DFT results

sodium osmium vanadium oxide (Na2OsVO6) (R3); r2SCAN+U; ρ 5.36 g/cc; ΔE vs. competing phases 79 meV/atom
Gd2Pd2Bi intermetallic (P4/mbm); r²SCAN; bulk modulus 86 GPa
Ge2TeI2 (P-3m1); r2SCAN+D4; depth of the highest opposite-spin valence state below the valence band maximum 0.00 eV
CsCrCl3 (C2/c); r2SCAN+U; largest local moment 3.43 μ_B; volume magnetization μ0M 0.00 T; energy of the lowest non-ferromagnetic order relative to the ferromagnetic state -36 meV per magnetic atom; vs observed: CsCrCl3 (phase not stated): ordered moment 3.2 μB (for Cr, neutron diffraction)
Sr5La2O4F8 (P-1), non-spin-polarized; r2SCAN+rVV10; atomic volume 17.6 A^3/atom
Si: silicon with 1 Ga added and 3 Si removed, structure 2bb3f2; PBEsol; energy change from the start -0.47 eV
strontium gallium tin hydride (SrGaSnH) (P3m1), +0.8% (0001) biaxial strain; MACE-MPA-0 (machine-learned potential); energy difference ΔE with respect to the unstrained lattice 0.859 meV/atom; average in-plane stress (tensile positive) 0.780 GPa
Ca3Ge3Te2S4 (P-3m1); r²SCAN; theoretical Kane energy at the minimum direct band gap 5.38 eV
lithium arsenide (P6_3/mmc); r²SCAN; atomic volume 15.8 A^3/atom; vs observed: volume 16.27 Å³/atom (diffraction)
KBi2 (Fd-3m); LDA; atomic volume 33.3 A^3/atom
copper vanadium selenide (P-43m); strained cells' levels (r2SCAN, without spin-orbit coupling); CBM deformation potential E_def 1.7 eV
Mg2Si (Fm-3m), -1.6% uniaxial strain along [111]; WC (remark: doubtful: so small a gap may close between the k-points); theoretical band-gap energy 0.02 eV; vs observed: unstrained Mg2Si (Fm-3m): band gap 0.77 eV (extrapolated to 0 K)
ScPtAuIn intermetallic (F-43m); PBE; bulk modulus 122 GPa
lutetium selenide (LuSe3) (Cmcm); PBE; enthalpy of formation -1.10 eV atom⁻¹
lithium radium fluoride (LiRaF3) (Pm-3m); DD-r2SCANH with spin-orbit coupling; theoretical band-gap energy 11.54 eV
Li3Pd2Tl intermetallic (P-62m); r²SCAN; atomic volume 15.7 A^3/atom